First-principles data

Formula	Symmetry	Theory	Remark	Result	expt.
Ni2CoAlSe4	P1	r2SCAN	-	largest atomic magnetic moment 2.22 μB; saturation magnetic polarisation J$_{s}$ 0.00 T; absolute spin polarisation at the Fermi level 100 %; FM stabilisation energy against the most favourable competing order -62.1 meV per magnetic atom	-
CrVO4-type iron vanadate	-	r2SCAN+U	-	largest atomic magnetic moment 3.99 μB; saturation magnetic polarisation J$_{s}$ 0.00 T; FM stabilisation energy against the most favourable competing order -23 meV per magnetic atom	FeVO4 (P-1): ordered moment = 4.51 μB (for Fe, the largest of three sites, along the ellipse's major axis, at 2 K, by neutron diffraction)
CrOF2	C2/c	r2SCAN+rVV10	-	largest atomic magnetic moment 1.76 μB; saturation magnetic polarisation J$_{s}$ 0.53 T; absolute spin polarisation at the Fermi level 100 %; FM stabilisation energy against the most favourable competing order 1 meV per magnetic atom	-
CrF$_{3}$ (chromium(III) fluoride)	R$\bar{3}$c	r2SCAN+U	-	largest atomic magnetic moment 2.40 μB; saturation magnetic polarisation J$_{s}$ 0.00 T; FM stabilisation energy against the most favourable competing order -7 meV per magnetic atom	ordered moment = 3 μB (for Cr, 4.2 K)
Mn$_{3}$Cs$_{2}$Se$_{4}$	Ibam	r2SCAN	-	largest atomic magnetic moment 4.25 μB; saturation magnetic polarisation J$_{s}$ 0.00 T; FM stabilisation energy against the most favourable competing order -227 meV per magnetic atom	-
FeKSiO$_{4}$	F$\bar{4}$3m	r2SCAN+U+rVV10	-	largest atomic magnetic moment 3.82 μB; saturation magnetic polarisation J$_{s}$ 0.00 T; FM stabilisation energy against the most favourable competing order -17.8 meV per magnetic atom	-
NiFeTi$_{2}$	P4/mmm	r2SCAN	-	largest atomic magnetic moment 1.63 μB; saturation magnetic polarisation J$_{s}$ 0.10 T; absolute spin polarisation at the Fermi level 10 %; FM stabilisation energy against the most favourable competing order 4 meV per magnetic atom	-
Eu2Ir2Br	P-6m2	r2SCAN	the magnetic order is undecided	largest atomic magnetic moment 6.79 μB; saturation magnetic polarisation J$_{s}$ 1.12 T; absolute spin polarisation at the Fermi level 82 %	-
Cr$_{4}$Si$_{3}$F$_{24}$	R$\bar{3}$	r2SCAN+U+rVV10	-	largest atomic magnetic moment 2.39 μB; saturation magnetic polarisation J$_{s}$ 0.21 T; FM stabilisation energy against the most favourable competing order -1 meV per magnetic atom	-
Mn$_{2}$MgAs$_{2}$	P$\bar{3}$m1	r2SCAN	-	largest atomic magnetic moment 4.00 μB; saturation magnetic polarisation J$_{s}$ 0.00 T; FM stabilisation energy against the most favourable competing order -346 meV per magnetic atom	-
Ni$_{5}$Np	P6/mmm	r2SCAN	-	largest atomic magnetic moment 3.26 μB; saturation magnetic polarisation J$_{s}$ 0.27 T; absolute spin polarisation at the Fermi level 59 %; FM stabilisation energy against the most favourable competing order 66 meV per magnetic atom	-
KEuCr2O6	P4/mmm	r2SCAN	-	largest atomic magnetic moment 6.13 μB; saturation magnetic polarisation J$_{s}$ 0.00 T; absolute spin polarisation at the Fermi level 0.0 %; FM stabilisation energy against the most favourable competing order -29 meV per magnetic atom	-
NiMnO3	P21/m	r2SCAN+rVV10	-	largest atomic magnetic moment 2.53 μB; saturation magnetic polarisation J$_{s}$ 0.00 T; FM stabilisation energy against the most favourable competing order -27.9 meV per magnetic atom	NiMnO3 (R-3): ordered moment = 2.2 μB (for Mn, neutron diffraction); NiMnO3 (ilmenite, R-3): saturation magnetisation = 0.126 T (298 K)
Pt$_{3}$Ta$_{3}$Ti$_{2}$	P6$_{3}$/mcm	r2SCAN	the magnetic order is undecided	largest atomic magnetic moment 0.31 μB; saturation magnetic polarisation J$_{s}$ 0.14 T; absolute spin polarisation at the Fermi level 24 %; FM stabilisation energy against the most favourable competing order 4 meV per magnetic atom	-
FeCs$_{2}$Br$_{6}$	Fm$\bar{3}$m	PBE	-	largest atomic magnetic moment 3.33 μB; saturation magnetic polarisation J$_{s}$ 0.14 T; absolute spin polarisation at the Fermi level 89 %	-
CrRbF$_{3}$	P3$_{1}$21	r2SCAN+U	-	largest atomic magnetic moment 3.11 μB; saturation magnetic polarisation J$_{s}$ 0.61 T	-